Calculated properties

* SrCa3Sn2 (Pmc2_1): HSE06 with spin–orbit coupling undoped Seebeck coefficient with scattering by density of states (300 K) -476 μV/K, undoped Seebeck coefficient with scattering by density of states (600 K) -141 μV/K, undoped Seebeck coefficient with scattering by density of states (900 K) -60 μV/K
* melt-quenched amorphous In2O3-SnO2-MgO-SiO2 (27.8 mol% SnO2, 26.4 mol% MgO and 6.9 mol% SiO2, balance In2O3): r²SCAN+rVV10 (remark: a learned potential made the glass) mean Born charge (In) 3.23 e, mean Born charge (Mg) 2.10 e, mean Born charge (O) -2.06 e, mean Born charge (Si) 3.25 e, mean Born charge (Sn) 3.93 e
* Cs2NbTeS2 (C2/m): r²SCAN+rVV10 volume 38.4 Å³/atom
* Sr2Al6O11 (Pnnm), H interstitial defect, growth conditions most conducive to defect formation: r²SCAN with HSE06 band edges formation energy with Fermi level at valence band top (charge +1) -1.44 eV, formation energy with Fermi level at valence band top (charge 0) 3.17 eV, formation energy with Fermi level at valence band top (charge -1) 6.09 eV
* YRu2GeSi (I4mm): r²SCAN resistivity times mean free path along worst axis 17.6 ×10⁻¹⁶ Ω m²
* CsLaCdTe3 (Cmcm): HSE06+D3 volume 37.0 Å³/atom; vs experimental value: volume = 39.28 Å³/atom (293 K, diffraction)
* Zr3Ge (P4_2/n): r²SCAN bulk modulus 116 GPa
* MgHgZn2S4 (I-42m), S-site vacancy: DD-RSH-CAM transition level above valence band (+2/0) 1.59 eV, transition level below conduction band (+2/0) 1.71 eV
* Be2PN3 (Cmc2_1): LDA volume 7.7 Å³/atom
* MgMnTi2O6 (R3), at 600 K: r²SCAN+U lattice thermal conductivity 4.2 W/(m K), isotopically pure lattice thermal conductivity 4.3 W/(m K), lattice thermal conductivity in 100 nm grains 3.4 W/(m K), lattice thermal diffusivity 1.2 mm²/s, isochoric heat capacity 3.62 MJ/(m³ K), heat capacity weighted anharmonic linewidth percent of frequency 5.0
* BaPt3Ag2 (P6/mmm): MACE-MPA-0 (machine-learned potential) lowest optical phonon at the zone centre (negative if imaginary) 55.50 cm⁻¹
* melt-quenched amorphous Te38S35Ge27: r²SCAN with HSE06's shift (remark: a learned potential made the glass; this method failed a lab check: Tauc gap, between like materials) calculated Tauc gap 0.841 eV
* SrO2(001) (I4/mmm) on CaGa2As2(10-14) (R-3m): r²SCAN+rVV10 with HSE06 band edges valence offset (film less substrate) -2.86 eV, conduction offset (film less substrate) 1.44 eV
* Y7RhBr12 (R-3): r²SCAN+rVV10 elastic constant (C15) -1.3 GPa
* ZrSn2S2Se4 (P3m1), uniaxial [0001] strain of -1.2%: HSE06+D3(BJ) lowest optical phonon at the zone centre (negative if imaginary) 27.48 cm⁻¹
* C8H24N2O4S (P42/nmc): r²SCAN+rVV10 electron mass (in the ab plane) 0.95 m_e, electron mass (along c) 1.1 m_e